compound; symmetry; system; functional; remark; result; lab value
monoclinic Ag3CuPd3O8; C2/m; -; r2SCAN; -; "energy of cohesion 3.58 eV per atom; ρ 6.74 g/cm³"; -
monoclinic Y2MnHfO6; P21/c; -; r2SCAN+U; -; "me* (DOS) 4.7 m0; conduction band effective density of states Nc at 300 K 2.5e+20 per cm³; energy offset of the next same-spin conduction band 0.00 eV; valence-band hole effective mass 16 m0; m*_DOS,h 12 m0; VB effective density of states at 300 K 1e+21 per cm³"; -
tetragonal Mg2ZrRh; P4mm; -; r2SCAN; -; "distance between the nearest zirconium and rhodium atoms 2.72 Å; distance between the nearest magnesium and rhodium atoms 2.82 Å; NN Mg–Mg separation 3.09 Å"; -
triclinic CuAm2(SO4)2(TeO3)2; P-1; -; r2SCAN+U; -; "Vzz(S) -1.73 ×10²¹ V/m²; sulfur electric field gradient (EFG) asymmetry parameter 0.99; absolute value of the nuclear quadrupole coupling constant of sulfur 2.90 MHz; frequency of the uppermost S NQR line 1.67 MHz"; -
orthorhombic CaLaFe2O6; Pmn21; -; r2SCAN+U; -; "O 2p orbital occupancy per atom 5.0; centroid of the occupied O 2p PDOS (EF = 0) -3.10 eV"; -
orthorhombic AgAl; Pmmn; -; r2SCAN; -; enthalpy of formation 0.0 eV per atom; -
trigonal KInVCl6; P-31c; -; r2SCAN+U+rVV10; -; "electron effective mass in the ab plane 1.1 m0; me*[001] 1.8 m0"; -
Fm-3m NaBr(100) on P4/nmm BaZrN2(001), fit 2; -; -; r2SCAN+rVV10; -; "work of separation 0.295 J/m²; shortest distance across the interface 2.50 Å; interface dipole 0.610 eV"; -
orthorhombic lithium copper vanadate; -; -; HSE06; -; maximum absolute site-projected moment within Cu spheres 0.76 μ_B; ordered moment = 0.31 μB (orthorhombically distorted inverse spinel, single crystal, for Cu, elastic neutron diffraction)
CaIn3Se4; Pm-3m; -; r2SCAN+rVV10; -; magnetic moment per atom 0.0 μB/atom; -
rhombohedral CuIn2Bi; R3m; -; r2SCAN; -; enthalpy of formation 0.1 eV per atom; -
trigonal W3VSi2C6; P3m1; at 10 GPa; PBEsol; -; frequency of the lowest Γ-point optical mode (negative values denote imaginary frequencies) 17.30 cm-1; -
interface of β-(Al0.25Ga0.75)2O3 with β-AlIn0.25Ga0.75O3, (001) orientation, at the in-plane lattice constant of β-AlGaO3; -; -; a dielectric-dependent hybrid + spin-orbit coupling; this method failed a lab check: barrier for holes; barrier height for holes going from β-(Al0.25Ga0.75)2O3 to β-AlIn0.25Ga0.75O3 0.113 eV; -
CuBC4N4; P-43m; Hf substituting for Cu, 1 in 4; r2SCAN; -; "computed maximum bandgap in the neighbourhood of the Fermi energy 1.742 eV; computed highest occupied to lowest unoccupied eigenvalue gap 0.000 eV"; -
tetragonal TiNbSi2As2; P4mm; -; r2SCAN; -; "avg. Bader charge (Ti) 1.40 e; avg. Bader charge (Nb) 1.19 e; avg. Bader charge (Si) -0.47 e; avg. Bader charge (As) -0.82 e"; -
monoclinic Bi3In5S12; C2/m; hole transport; HSE06 + spin-orbit coupling; -; "Seebeck coefficient S at T = 600 K and doping concentration 1e+18 cm⁻³ 686 μV K⁻¹; Seebeck coefficient S at T = 600 K and doping concentration 1e+19 cm⁻³ 488 μV K⁻¹; Seebeck coefficient S at T = 600 K and doping concentration 1e+20 cm⁻³ 290 μV K⁻¹; Seebeck coefficient S at T = 600 K and doping concentration 1e+21 cm⁻³ 97 μV K⁻¹"; -